Computed values

formula; space group; case; functional; remark; result; measured
Ac2ScMoO6; P21/c; -; r2SCAN+U; -; Curie Weiss temperature -55 K; -
orthorhombic MnTi2Zr; No. 71; -; r²SCAN; -; "states at the Fermi level per eV per atom of its element (Zr 4d) 0.37; states at the Fermi level per eV per atom of its element (Ti 3d) 0.72; states at the Fermi level per eV per atom of its element (Mn 3d) 0.29"; -
CoSn; P6/mmm; -; r2SCAN+rVV10; the magnetic order is undecided; "largest atomic moment 0.50 μB; magnetisation 0.00 T; size of the spin polarisation at Fermi level 0.00 %; lead of parallel spins over the best other order -1 meV per magnetic atom"; -
Cu4O3; I41/amd; -; r2SCAN+U+rVV10; -; "largest atomic moment 0.64 μB; magnetisation 0.00 T; lead of parallel spins over the best other order -19 meV per magnetic atom"; ordered moment 0.46 μB (for Cu, on Cu²⁺, the only magnetic site, by neutron diffraction, on a natural single crystal)
orthorhombic Lu2O5Zr; No. 63; Zr-on-Lu antisite defect, under the most favorable growth conditions for the defect; r2SCAN with HSE06 band edges; further charges may be stable; formation energy with Fermi level in mid gap -1.42 eV; -
orthorhombic As2La4O3S6(100) slab; No. 45; AsS-terminated, with S, S and La beneath; r²SCAN; -; "filled surface states above valence top 0.33 eV; tensile surface stress averaged over directions 0.2 N/m"; -
cubic PdPtV6; No. 200; superlattice period 1 + 1; rev-vdW-DF2; -; density of states within about 0.4 eV of the Fermi level 1.299 states/eV per atom; -
orthorhombic FeNiSi; No. 62; -; r²SCAN; -; "elastic constant (C44) 103 GPa; elastic constant (C55) 79.4 GPa; elastic constant (C66) 129 GPa"; -
tetragonal CoMg2Ni2Zn5; No. 127; -; r²SCAN; -; "quadrupole coupling size (Co) 33.9 MHz; highest NQR line (Co) 7.22 MHz; field gradient Vzz (Ni) -1.21 ×10²¹ V/m²; field gradient's asymmetry (Ni) 0.69; quadrupole coupling size (Ni) 4.73 MHz; highest NQR line (Ni) 2.54 MHz"; -
Zr6RuN; P-1; -; r²SCAN; -; "absorption of a small sphere in water (400 to 700 nm) 12 μm²/μm³; absorption of a small sphere in water (700 to 1350 nm) 4.2 μm²/μm³"; -
SrMg2; Fd-3m; -; r²SCAN; -; "unscreened plasma energy of free electrons 4.45 eV; lowest plasmon 9.56 eV; plasmonic quality −ε1/ε2 at 633 nm 2.1; sunlight absorbed by an opaque piece 23 %; daylight through a 10 nm film 53 %; mean interband ε2 from 800 to 2500 nm 36"; -
cubic FeO4V2; -; -; HSEsol; in the listed cell's axes, as a mean over any domains of the calculated I4_1/amd structure; "elastic constant C11 232 GPa; elastic constant C12 181 GPa; elastic constant C13 181 GPa; elastic constant C33 232 GPa; elastic constant C44 86.2 GPa; elastic constant C66 86.2 GPa"; -
tetragonal CaCu2P2; No. 139; substitutional As on the P site, 1 in every 18 substituted; DFT-LDA; -; density of states within about 0.4 eV of the Fermi level 0.288 states/eV per atom; -
Mn6Ni5CuAl4; R3m; -; r²SCAN; -; "density 6.58 g/cm³; energy above competing phases 39 meV/atom; cohesive energy 4.17 eV/atom; states at Fermi level 0.67 per eV per atom"; -
orthorhombic H4K2Zn; No. 62; conduction-band electrons; r2SCAN+SOC; -; "Seebeck coefficient at 600 K (doping 1e+18 per cm³) -671 μV/K; Seebeck coefficient at 600 K (doping 1e+19 per cm³) -473 μV/K; Seebeck coefficient at 600 K (doping 1e+20 per cm³) -278 μV/K; Seebeck coefficient at 600 K (doping 1e+21 per cm³) -97 μV/K"; -
monoclinic MgPd6Sb2; No. 12; -; r²SCAN; -; "elastic constant (C44) 47.5 GPa; elastic constant (C55) 29.0 GPa; elastic constant (C66) 42.8 GPa; elastic constant (C15) 20.2 GPa; elastic constant (C25) 12.1 GPa; elastic constant (C35) -14.8 GPa"; -